First-principles data

Calculations on Zr at the La position (Zr(La)) in pyrochlore lanthanum hafnium oxide with r2SCAN with HSE06 band edges yield a number of unpaired electrons in the +1 charge state of 0.00, a number of unpaired electrons in the 0 charge state of 1, a number of unpaired electrons in the -1 charge state of 0.00, a number of unpaired electrons in the -2 charge state of 1 and a number of unpaired electrons in the -3 charge state of 0.00.

Calculations on TlPuSe2 in R-3m with r2SCAN+rVV10 yield an average electron effective mass of 12.00 m_0.

With DFT-HSE06, we obtain for RbGeTaS5 in P-1 a calculated minimum direct band gap of 1.65 eV, a calculated Eg^SOC of 1.63 eV and a calculated spin-orbit-corrected direct band-gap energy of 1.63 eV. In experiments on it, the band gap is 1.92 eV (triclinic).

Calculations on Mg2Pd4InSn in R-3m, #166 with DFT-r2SCAN yield an optical absorption per unit volume of a small spherical particle in water between 400 and 700 nm of 35 μm²/μm³ and an optical absorption per unit volume of a small spherical particle in water between 700 and 1350 nm of 1.5 μm²/μm³.

With HSE06 + spin-orbit coupling, we obtain for holes in Sr2Ta2O7 in Cmc21 a S at carrier concentration 1e+18 cm⁻³ and T = 900 K of 817 uV/K, a S at carrier concentration 1e+19 cm⁻³ and T = 900 K of 619 uV/K, a S at carrier concentration 1e+20 cm⁻³ and T = 900 K of 421 uV/K and a S at carrier concentration 1e+21 cm⁻³ and T = 900 K of 227 uV/K.

Calculations on zinc diselenite (ZnSe2O5) in C2/c, #15 with DFT-r2SCAN yield a highest polar LO phonon frequency of 910 cm^-1.

With r2SCAN with HSE06 band edges, we obtain for interstitial Ca (Ca(i)) in double perovskite calcium orthotellurate (remark: further charges may be stable) a free-to-bound emission linewidth at room temperature (hole capture in charge state 0) of 0.71 eV.

Calculations on Cs4Ga2Se5 in P-1, #2 with r2SCAN+rVV10 yield a mean Bader charge on cesium atoms of 0.79 e, a mean Bader charge on gallium atoms of 1.05 e and a mean Bader charge on selenium atoms of -1.05 e.

With r2SCAN+rVV10, we obtain for GaZr2Te4 in C2/m (remark: metallic, and in good metals electrons carry most of the heat) a Pugh ratio (K/G) of 1.43, a compressional wave velocity of 3.06 km/s, a transverse acoustic velocity of 1.84 km/s, an average speed of sound of 2.04 km/s, a ΘD of 194 K and a minimum lattice thermal conductivity of 0.38 W/mK.

With DFT-r2SCAN, we obtain for Mg2Zr2Ag in I4/mmm a plasma frequency of 4.39 eV, a square root of the mean-square Fermi velocity of 4.99 ×10⁵ m/s, an electrical resistivity times electron MFP of 14.3 ×10⁻¹⁶ Ω m², a lowest free-carrier plasma energy of 3.64 eV, a max. plasma freq. of 4.72 eV and a best-axis ρλ of 12.0 ×10⁻¹⁶ Ω m².

With DFT-r2SCAN, we obtain for CeAgGe in P63mc, #186 a largest sphere-integrated spin magnetic moment of 1.02 μ_B and a ΔE (lowest non-altermagnetic order minus lowest altermagnetic order) of -13 meV per magnetic atom. As measured, it has an ordered moment of 1.6 μB (for Ce, neutron powder diffraction).

With DFT-r2SCAN, we obtain for MgNb2Si in I4/mcm an enthalpy of formation of -0.11 eV/atom.